crystal & space group & system & method & remark & result & experiment \\
\hline
hexagonal KGd$_{2}$H$_{2}$Se$_{2}$ & P6$_{3}$/mmc & - & r2SCAN meta-GGA & - & volume 21.9 Å^3/atom & - \\
galena (PbS) & - & -1% biaxial strain in the (111) plane & PET-OMAD-S (machine-learned potential) & - & E$_{strained}$ − E$_{unstrained}$ 0.885 meV/atom; direction-averaged in-plane stress σ$_{ip}$ (positive for tension) -0.562 GPa & - \\
Sc8C3As2 & C2/m & - & r2SCAN meta-GGA & - & N_3d(E$_{F}$) of Sc in states/(eV·Sc atom) 0.83; N_2p(E$_{F}$) of C in states/(eV·C atom) 0.050; N_4s(E$_{F}$) of As in states/(eV·As atom) 0.008; N_4p(E$_{F}$) of As in states/(eV·As atom) 0.073 & - \\
orthorhombic CuGeO$_{3}$ & - & -1.5% uniaxial strain along [010], other dimensions held & r²SCAN+D3(BJ) & not the ground state & nearest-neighbor distance averaged over all atoms 1.784 Å; smallest first-neighbour distance of oxygen 1.742 Å; d$_{max}$ from O to its first coordination shell 1.923 Å & - \\
Ir$_{3}$Si (101) on a Sc$_{2}$O$_{2}$S (0001) substrate & - & - & r²SCAN+rVV10 with HSE06 band edges & this method failed a lab check: a barrier's change between two metals on one substrate & electron barrier height 1.48 eV; hole barrier height 1.76 eV & - \\
monoclinic Mn$_{2}$WO$_{5}$ & C2/c & - & r²SCAN+U & - & single-crystal elastic constant C44 45.8 GPa; single-crystal elastic constant C55 63.7 GPa; single-crystal elastic constant C66 47.0 GPa; single-crystal elastic constant C15 19.9 GPa; single-crystal elastic constant C25 11.5 GPa; single-crystal elastic constant C35 -38.2 GPa & - \\
RbKRuBr6 & C2 & - & r²SCAN+rVV10 & - & first-neighbor distance r(Ru–Br) 2.49 Å; first-neighbor distance r(K–Br) 3.22 Å; first-neighbor distance r(Rb–Br) 3.30 Å & - \\
triclinic Na$_{2}$Ba$_{2}$UO$_{2}$S$_{4}$ & P-1 & +4.5% biaxial strain in the (001) plane, other dimensions held & DD-r²SCANH & - & theoretical band-gap energy 3.25 eV & - \\
monoclinic YCu$_{2}$As$_{2}$O$_{4}$Te$_{2}$ & C2/m & - & r2SCAN meta-GGA & - & single-crystal elastic constant C46 -5.1 GPa & - \\
tetragonal CuAl$_{3}$P$_{2}$Se$_{2}$ & P-4m2 & +2% biaxial strain in the (001) plane & AM05 & doubtful & mean electronic dielectric constant ε$_{∞}$ 8.190; static refractive index n(0) averaged over directions 2.862 & - \\
orthorhombic Ca$_{3}$MgO$_{4}$ & Cmmm & interstitial O (O$_{i}$), in the growth that favours it most & r²SCAN with HSE06 band edges & further charges may be stable & formation energy at the VBM for charge state +1 1.48 eV; formation energy at the VBM for charge state 0 1.65 eV; formation energy at the VBM for charge state -1 5.13 eV; formation energy at the VBM for charge state -2 8.44 eV & - \\
Ba0.75Sr0.25MoO4 & I41/a & random alloy & HSE06 hybrid DFT & - & E$_{c}$(k ≈ (0.38, 0.36, 1)) − E$_{VBM}$ 5.64 eV & - \\
trigonal MnSe$_{2}$ & P-3m1 & - & DFT-LDA & - & magnetization M 0.77 μB/atom & MnSe2 (P-3m1): saturation moment per atom 1.3 μB (monolayer, film, approximate, MBE-grown on GaSe-seeded GaAs) \\
hexagonal ZrCo$_{7}$ & P-6m2 & - & DFT (PBEsol) & - & second-order elastic constant C$_{13}$ 136.5 GPa; second-order elastic constant C$_{33}$ 368.4 GPa; second-order elastic constant C$_{44}$ 80.62 GPa; largest on-site spin moment 1.555 μB; isotropic Poisson ratio (VRH) 0.347; polycrystalline longitudinal elastic wave velocity v$_{l}$ 5.729 km/s & - \\
monoclinic PdPBr$_{3}$ & C2/m & - & HSE06 hybrid DFT & - & theoretical minimum vertical gap between the valence and conduction bands 2.40 eV; theoretical band-gap energy (incl. SOC) 2.15 eV & - \\
hexagonal BaSn$_{5}$ & P6/mmm & - & r2SCAN meta-GGA & - & worst-axis ρ$_{0λ}$ 38.3 ×10⁻¹⁶ Ω m² & - \\
cubic VRuCuZn & F-43m & - & HSE06 hybrid DFT & doubtful & volume 13.3 Å^3/atom & - \\
orthorhombic CsPbBr$_{2}$Cl & Cmcm & - & r²SCAN+rVV10 & - & mean Bader atomic volume of cesium 37.4 Å³; mean Bader atomic volume of lead 25.1 Å³; mean Bader atomic volume of bromine 41.1 Å³; mean Bader atomic volume of chlorine 36.2 Å³ & - \\
cubic LiLuIn$_{2}$F$_{6}$ & Fm-3m & - & HSE06 hybrid DFT & - & theoretical minimum vertical gap between the valence and conduction bands 4.00 eV; theoretical band-gap energy (incl. SOC) 3.98 eV & - \\
trigonal Cs$_{2}$KI$_{3}$ & P-3m1 & - & r²SCAN + SOC & - & SOC-induced valence-band spin splitting 0.00 meV; valence-band spin-splitting constant 0.00 eV Å; spin-splitting energy ΔE (CB) 0.00 meV; k-linear conduction-band spin-splitting coefficient 0.00 eV Å & - \\
tetragonal TaNbIn & I4mm & - & r2SCAN meta-GGA & - & bulk resistivity at room temperature 26.2 micro-ohm cm & - \\
La5O2NS4 & C2/m & interstitial H & r²SCAN with HSE06 band edges & - & E(+1/-1) - E$_{VBM}$ 1.70 eV; E$_{CBM}$ - E(+1/-1) 0.57 eV & - \\
hexagonal W$_{2}$Re$_{2}$CN & P-6m2 & - & DFT (PBEsol) & - & bulk modulus K 403 GPa & - \\
rhombohedral Ba$_{3}$CeCrS$_{6}$ & R-3c & - & r²SCAN+rVV10 & - & magnetization 0.041 T & - \\
V2Se & P4/nmm & Br substituting for Se, 1 in 8 & TM & - & D(E) averaged from about 0.4 eV below to about 0.4 eV above E$_{F}$ 0.806 states/eV per atom & - \\
tetragonal MnPd$_{4}$Au$_{3}$ & I4/mmm & - & r2SCAN meta-GGA & - & theoretical band-gap energy (incl. SOC) 0.00 eV & - \\
cubic Ba$_{2}$ScUO$_{6}$ & Fm-3m & - & r²SCAN+U & - & highest O NQR frequency 0.120 MHz & - \\
Al17O21N3 & P1 & (011) surface & r2SCAN meta-GGA & - & E$_{surf}$ 1.75 J/m^2 & - \\
C32H18F20O6U & P-1 & - & r²SCAN+rVV10 & - & energy above the convex hull 383 meV/atom; atomisation energy per atom 5.04 eV/atom; mass density 2.27 g cm⁻³; E$_{form}$ (SOC) -0.760 eV/atom & - \\
tetragonal Fe$_{5}$Ni$_{2}$ & I4/mmm & - & r2SCAN meta-GGA & - & critical strain at the ideal tensile strength 10 %; ideal tensile strength along the c axis 4.90 GPa & - \\
orthorhombic FePd & Pmma & - & DFT-LDA & - & magnetization M 1.56 μB/atom & Fe0.5Pd0.5 (alloy, Fm-3m): saturation moment per atom 1.604 μB \\
monoclinic Tl$_{3}$Pr$_{2}$AcS$_{6}$ & C2/m & - & r²SCAN+rVV10 & - & average Bader charge of Tl 0.60 e; average Bader charge of Pr 1.95 e; average Bader charge of Ac 2.05 e; average Bader charge of S -1.29 e & - \\